Lanthanum's ionization energy is 5.58 eV. What is the ionization energy of cerium? It is 5.54 eV. In the gas phase, praseodymium has an ionization energy of 5.47 eV as a free atom. The element neodymium has an ionization energy of 5.53 eV. Tables give the ionization energy of promethium as 5.58 eV. What is the ionization energy of samarium? It is 5.64 eV.